Computed values

## C14H16N2O3 in P-1, #2
r2SCAN+rVV10 results
electrons per atom (filled shells, C 2p): 2.7
band centre from the valence band top (filled shells, C 2p): -5.44 eV
electrons per atom (filled shells, H 1s): 0.7
band centre from the valence band top (filled shells, H 1s): -5.70 eV
electrons per atom (filled shells, O 2p): 4.3
band centre from the valence band top (filled shells, O 2p): -4.59 eV

## Ti4Mn3Ru in P4/mmm, #123
r²SCAN results
shear modulus: 73.8 GPa
Young's modulus: 183 GPa
Poisson ratio: 0.24
density: 6.79 g/cm³
hydrostatic bulk modulus: 119 GPa
universal anisotropy index: 0.23

## AlInN2(110) [Pmc2_1] [wurtzite (10-10)]/MgF2(101) [P4_2/mnm]
r2SCAN+rVV10 with HSE06 band edges results
valence offset (film less substrate): 4.35 eV
conduction offset (film less substrate): -2.76 eV

## Zn3P2O8 in P-1, #2
r2SCAN+D4 results
volume: 11.0 Å³ per atom
experiment: Zn3P2O8 (C2/c): volume 12.80 Å³/atom (diffraction)

## tetragonal FeTe in P4/nmm
r²SCAN results
spin moment of Fe: 3.10 μB
experiment: ordered moment 2 μB (for Fe, approximate value, slight excess Fe, neutron diffraction)

## CaPo in P63/mmc, (10-10) surface
r2SCAN+rVV10 results
surface energy: 0.56 J/m²

## NaCl-type KI
LDA results
elastic constant C33: 40.4 GPa
elastic constant C44: 3.6 GPa
elastic constant C66: 3.6 GPa
experiment: C44 3.64 GPa (ultrasonic pulse technique)

## L12 TiCo3
LDA results
density of states within about 0.4 eV of the Fermi level: 1.526 states/eV per atom
spin polarisation near the Fermi level: -10.69 %
largest spin moment on one atom: 0.238 μB

## LuTa3O9 in Pnma, #62
r²SCAN results
field gradient Vzz (Lu): 14.3 ×10²¹ V/m²
field gradient's asymmetry (Lu): 0.63
quadrupole coupling size (Lu): 1206 MHz
highest NQR line (Lu): 247 MHz

## ordered PbGe0.75Sn0.25 in R3m, #160
HSE results
density of states within about 0.2 eV of the Fermi level: 0.138 states/eV per atom

## ZnGa5Sn in P4/mmm, #123
r²SCAN results
colour CIELAB (L*): 95
colour CIELAB (a*): 0.00
colour CIELAB (b*): 1
colour CIELAB (C*): 1

## Zr2IrPt in Pmc2_1, #26
r²SCAN results
nearest neighbours (Zr–Ir): 2.66 Å
nearest neighbours (Zr–Pt): 2.76 Å